## La₃Al₂TiO₉ (space group #12)
r2SCAN+U results
TN: 8.0 K
mean-field ordering temperature: 12 K
TCW: -12 K
width of the magnon spectrum: 6.4 meV
max. magnon speed: 4.0 km/s
minimum magnon velocity v_min: 2.0 km/s

## Sr4Cu2WMoO12 (space group P4/m)
r2SCAN+U results
TN: 28 K
mean-field ordering temperature: 63 K
TCW: -82 K
width of the magnon spectrum: 41 meV
max. magnon speed: 33 km/s

## MgIn₆WO₁₂ (space group #2)
r2SCAN+U results
TN: 5.2 K
mean-field ordering temperature: 7.7 K
TCW: -5.5 K
width of the magnon spectrum: 2.8 meV
max. magnon speed: 1.2 km/s
minimum magnon velocity v_min: 0.58 km/s

## Fe₃AlC (space group #166)
DFT (r2SCAN) results
remark: The state that began with all its spins parallel lies 82 meV per spin above this order in r2SCAN, which is far less than in the model. So its spins don't follow the model, and none of these values can be relied on
TN: 1020 K
mean-field ordering temperature: 1460 K
width of the magnon spectrum: 538 meV
max. magnon speed: 64 km/s
minimum magnon velocity v_min: 42 km/s

## Cs2RhVS4 (space group Fddd)
r2SCAN+rVV10 results
TN: 24 K
mean-field ordering temperature: 60 K
TCW: 11 K
width of the magnon spectrum: 25 meV
max. magnon speed: 7.0 km/s

## Ni₂CoTeO₆ (space group #146)
r2SCAN+U results
TN: 39 K
mean-field ordering temperature: 62 K
TCW: -19 K
width of the magnon spectrum: 20 meV
max. magnon speed: 3.0 km/s
minimum magnon velocity v_min: 0.93 km/s

## VMoPt₂ (space group #65)
DFT (r2SCAN) results
TN: 436 K
mean-field ordering temperature: 663 K
width of the magnon spectrum: 652 meV
max. magnon speed: 170 km/s
minimum magnon velocity v_min: 63 km/s

## NiTi2O5 (space group Cmcm)
r2SCAN+U results
TN: 11 K
mean-field ordering temperature: 24 K
TCW: 7.6 K
width of the magnon spectrum: 10 meV
max. magnon speed: 1.7 km/s
minimum magnon velocity v_min: 0.13 km/s

## Ca₂AcRuO₆ (space group #7)
DFT (r2SCAN) results
TN: 23 K
mean-field ordering temperature: 41 K
TCW: -103 K
width of the magnon spectrum: 9.2 meV
max. magnon speed: 5.1 km/s
minimum magnon velocity v_min: 3.2 km/s

## tavorite iron fluorosulfate (space group #15)
r2SCAN+U results
TN: 114 K
mean-field ordering temperature: 228 K
TCW: -258 K
width of the magnon spectrum: 25 meV
max. magnon speed: 12 km/s
minimum magnon velocity v_min: 2.2 km/s
expt.: Néel temperature 100 K (by magnetic susceptibility), Curie-Weiss temperature -194 K (fitted from 200 to 300 K, from the magnetic susceptibility, on a powder)

## FeIn₂TiO₆ (space group #1)
r2SCAN+U results
remark: Some of its fitted couplings may be false, so none of these values can be relied on
TN: 2.5 K
mean-field ordering temperature: 3.4 K
TCW: -1.0 K
width of the magnon spectrum: 0.61 meV
max. magnon speed: 0.25 km/s
minimum magnon velocity v_min: 0.06 km/s

## K₂CrBr₄ (space group #123)
r2SCAN+U+rVV10 results
TN: 25 K
mean-field ordering temperature: 72 K
TCW: -73 K
width of the magnon spectrum: 9.3 meV
max. magnon speed: 5.7 km/s
minimum magnon velocity v_min: 2.0 km/s

## ZnRuTaO₆ (space group #102)
DFT (r2SCAN) results
TN: 84 K
mean-field ordering temperature: 130 K
TCW: -163 K
width of the magnon spectrum: 26 meV
max. magnon speed: 12 km/s
minimum magnon velocity v_min: 5.8 km/s